First-principles data

Calculations on chromium disulfide (CrS2) (Pa-3, No. 205) with DFT (PBEsol) yield a density of states within about 0.4 eV of the Fermi level of 0.319 states/eV per atom, a spin polarisation near the Fermi level of -80.27 % and a largest spin moment on one atom of 2.183 μB.

Calculations on TaAu (Cmmm, No. 65) with hybrid DFT (HSE06) yield a density of states within about 0.4 eV of the Fermi level of 0.538 states/eV per atom.

With DFT (PBEsol), we obtain for CuAl7 (Cm) a density of states within about 0.4 eV of the Fermi level of 0.349 states/eV per atom.

Calculations on CoIn2 (Fddd, No. 70) with r²SCAN+rVV10 yield a density of states within about 0.4 eV of the Fermi level of 0.859 states/eV per atom.

Calculations on O substituting for C (next to 4 Hf and 2 Zr) in HfZr2C3 (I4/mmm) (1 in 15) with hybrid DFT (HSE06) yield a density of states within about 0.4 eV of the Fermi level of 0.124 states/eV per atom.

Calculations on F substituting for N (6-fold site) in W2N3 (P63/mmc) (16.7% F) with MS-PBEl yield a density of states within about 0.4 eV of the Fermi level of 0.470 states/eV per atom.

With r²SCAN+D3(BJ), we obtain for a neutral Va_Al center in full-Heusler ScAu2Al (32-atom host supercell) a density of states within about 0.4 eV of the Fermi level of 0.419 states/eV per atom.

With rev-vdW-DF2, we obtain for Al3Se4 (C2/m, No. 12) a density of states within about 0.4 eV of the Fermi level of 0.190 states/eV per atom.

Calculations on a neutral Va_Ga center (8-fold site) in Sc5PdGa4 (P4/mmm, No. 123) (40-atom host supercell) with SOGGA yield a density of states within about 0.4 eV of the Fermi level of 0.603 states/eV per atom.

With hybrid DFT (HSE06), we obtain for Ag substituting for Ir (13-fold site) in HfIr5Al4 (P4/mmm) (1 in 20) a density of states within about 0.4 eV of the Fermi level of 0.146 states/eV per atom.

With r²SCAN+rVV10, we obtain for W3VS4Te4 (P3m1, No. 156) (remark: doubtful) a density of states within about 0.4 eV of the Fermi level of 0.166 states/eV per atom.

Calculations on Ga (R-3m) with DFT (LDA) yield a density of states within about 0.4 eV of the Fermi level of 0.280 states/eV per atom.

Calculations on bct indium metal with HSE12s yield a density of states within about 0.4 eV of the Fermi level of 0.395 states/eV per atom.

With r²SCAN+rVV10, we obtain for Sc3AsS (P21/m) a density of states within about 0.4 eV of the Fermi level of 0.604 states/eV per atom.

Calculations on a neutral Y_Mg center (next to 10 Mg, 1 Mn and 1 Y) in Mg14YMn (P-6m2, No. 187) (32-atom host supercell) with HSE03 yield a density of states within about 0.4 eV of the Fermi level of 0.455 states/eV per atom, a spin polarisation near the Fermi level of -4.32 %, a net spin moment of the cell of 9.038 μB and a largest spin moment on one atom of 4.596 μB.

Calculations on Cu4PbSiS4Se2 (Cm, No. 8) (-3.6% isotropic strain within the (001) plane) with r²SCAN+SOC yield a density of states within about 0.4 eV of the Fermi level of 0.320 states/eV per atom.

With DFT (r2SCAN), we obtain for HfTi2Fe3Rh3Ga3 (Imm2, No. 44) a density of states within about 0.4 eV of the Fermi level of 0.257 states/eV per atom.

Calculations on Ti6Ga2BC (C2/m, No. 12) with r²SCAN+SOC yield a density of states within about 0.4 eV of the Fermi level of 0.635 states/eV per atom.

Calculations on an Y_Ca center (15-fold site) in Ca3Cu8Ga3 (P-1, No. 2) (1/6 substitution) with DFT (PBEsol) yield a density of states within about 0.4 eV of the Fermi level of 0.437 states/eV per atom.

Calculations on a Si_As center in ZrPt5As (P4/mmm, No. 123) (1/4 substitution) with DFT (PBEsol) yield a density of states within about 0.4 eV of the Fermi level of 0.392 states/eV per atom.

Calculations on NpNi2Si2 (I4/mmm, No. 139) (+1.5% isotropic strain within the (110) plane) with DFT (PBEsol) (remark: doubtful: the average over energy may be far from the value at the Fermi level itself, and can even change the other way) yield a density of states within about 0.4 eV of the Fermi level of 1.665 states/eV per atom.

Calculations on a neutral Va_W center (site 2 of 2) in TaW2CrN4 (P1, No. 1) (32-atom host supercell) with DFT (r2SCAN) yield a density of states within about 0.4 eV of the Fermi level of 0.251 states/eV per atom, a spin polarisation near the Fermi level of -5.42 %, a net spin moment of the cell of 0.438 μB and a largest spin moment on one atom of 2.892 μB.

With optB88-vdW, we obtain for NbW3Se5Te3 (P3m1) (+3% uniaxial strain along [0001]) a density of states within about 0.4 eV of the Fermi level of 0.274 states/eV per atom.

Calculations on a Ge_Sn center in NiAs-type PtSn (doped with 6.25% germanium) with DFT (r2SCAN) yield a density of states within about 0.4 eV of the Fermi level of 0.338 states/eV per atom.

Calculations on a neutral Va_B center (site 6 of 8) in Fe5Co3B8 (Pm, No. 6) (32-atom host supercell) with HSEsol yield a density of states within about 0.4 eV of the Fermi level of 0.254 states/eV per atom, a spin polarisation near the Fermi level of -15.08 %, a net spin moment of the cell of 29.22 μB and a largest spin moment on one atom of 2.711 μB.

With DFT (LDA), we obtain for P substituting for Se (site 1 of 4) in VSnS2Se2 (Pm) (25% P) a density of states within about 0.4 eV of the Fermi level of 0.584 states/eV per atom, a spin polarisation near the Fermi level of 52.87 %, a net spin moment of the cell of 2.654 μB and a largest spin moment on one atom of 1.461 μB.

With optB88-vdW, we obtain for a Cd_W center in MnP-type tungsten monophosphide (Pnma, No. 62) (1/16 substitution) a density of states within about 0.4 eV of the Fermi level of 0.474 states/eV per atom.

Calculations on MnPd4Cu3 (P4/mmm) with DFT (r2SCAN) yield a density of states within about 0.4 eV of the Fermi level of 0.351 states/eV per atom, a spin polarisation near the Fermi level of 1.47 % and a largest spin moment on one atom of 4.010 μB.

With r²SCAN-L, we obtain for UAu2 (Cmmm, No. 65) (+2% isotropic strain within the (001) plane) (remark: doubtful: the cells may be in different spin or electronic states, so their differences needn't come from the stated change) a density of states within about 0.4 eV of the Fermi level of 1.255 states/eV per atom and a largest spin moment on one atom of 2.880 μB. When unstrained UAu2 (P6/mmm) is measured, the ordered moment is 1 μB (for U, 2 K, magnetometry and neutron diffraction).

Calculations on Ag2AlInSe4 (P21) (2 + 2 superlattice) with SCAN+rVV10 yield a density of states within about 0.4 eV of the Fermi level of 0.060 states/eV per atom.

With DFT (r2SCAN), we obtain for HfMo2CrN4 (P-6m2, No. 187) (P-6m2 atomic arrangement with 14% mixed pairs) a density of states within about 0.4 eV of the Fermi level of 0.330 states/eV per atom, a spin polarisation near the Fermi level of 12.88 % and a largest spin moment on one atom of 2.352 μB.

With DFT (r2SCAN), we obtain for a neutral Hf vacancy in HfTiMoNi (P4mm) (32-atom cell) a density of states within about 0.4 eV of the Fermi level of 0.878 states/eV per atom.